DFT results

| Crystal | Space group | Case | experiment | Method | Remark | Result |
|---|---|---|---|---|---|---|
| Ba2TiS4 | P21/c | - | - | r²SCAN+rVV10 | - | number of electrons in occupied 5p states per Ba atom 6.0; VBM-referenced center of mass of the occupied Ba 5p partial DOS -11.91 eV; number of electrons in occupied 3d states per Ti atom 2.7; number of electrons in occupied 3p states per S atom 5.0; VBM-referenced center of mass of the occupied S 3p partial DOS -1.55 eV |
| tetragonal TlInSe2 | I4/mcm | - | smallest direct gap = 1.36 eV (TlSe type, single crystal, forbidden direct transition, extrapolated to zero pressure, optical absorption) | rVV10 | - | theoretical direct band gap 0.61 eV |
| low-cristobalite gallium phosphate | - | - | GaPO4 (cristobalite type): refractive index = 1.56 (at 589 nm) | B3LYP, of the electrons alone, at long wavelengths | - | double refraction 0.005; index of refraction (n) 1.507 |
| MgNiF4 | I41md | - | - | r²SCAN+U and HSE06 | signs depend on the cell's orientation | piezoelectric stress coefficient e15 0.01 C m⁻²; piezoelectric stress coefficient e31 -0.01 C m⁻²; piezoelectric stress coefficient e33 0.00 C m⁻² |
| Cu3NiO(PO4)2 | P21/c | - | - | r²SCAN+U | - | shear elastic modulus 60 GPa; modulus of elasticity 155 GPa |
| wurtzite beryllium oxide | - | [1-100]–[11-20] shear strain: +6.75% | unstrained BeO (wurtzite, P63mc): band gap = 10.6 eV | r2SCAN meta-GGA | - | theoretical minimum vertical band gap 8.336 eV |
| NpRu2Si2 | I4/mmm | - | - | r2SCAN meta-GGA | - | shear elastic modulus 85.6 GPa; modulus of elasticity 216 GPa; Poisson's ratio σ 0.26; calculated density 9.78 g/cm³; incompressibility K 149 GPa; universal anisotropic index 0.28 |
| Zr2NbRu | P4/mmm | - | - | r2SCAN meta-GGA | - | R(450 nm) 52 %; R(550 nm) 54 %; R(633 nm) 56 %; R(650 nm) 58 % |
| SrSeF6 | Fm-3m | - | - | r2SCAN meta-GGA | - | CBM effective mass 2.10 m_0 |
| lithium thiophosphate (Li3PS4) | Pmn21 | - | - | r2SCAN meta-GGA | signs depend on the cell's orientation | r42^el -1.14 pm/V; r51^el -0.97 pm/V; r13^el -0.99 pm/V; r23^el -1.17 pm/V; r33^el 1.52 pm/V |
| Sr2VO4 | P21/c | - | - | r²SCAN+U shifted to the HSE06 gap | - | n (λ = 589 nm, E at 5° to c) 1.88; refractive index at 589 nm for light polarized along b 1.93; refractive index nearly perpendicular to (100) at a wavelength of 589 nm 1.94 |
| titanyl sulfate (TiO(SO4)) | Pnma | - | TiO(SO4) (phase not stated): density = 2.96 g/cm³ | r2SCAN meta-GGA | - | energy above the convex hull 6 meV/atom; crystal binding energy relative to isolated atoms 5.33 eV atom⁻¹; calculated density 2.76 g/cm³ |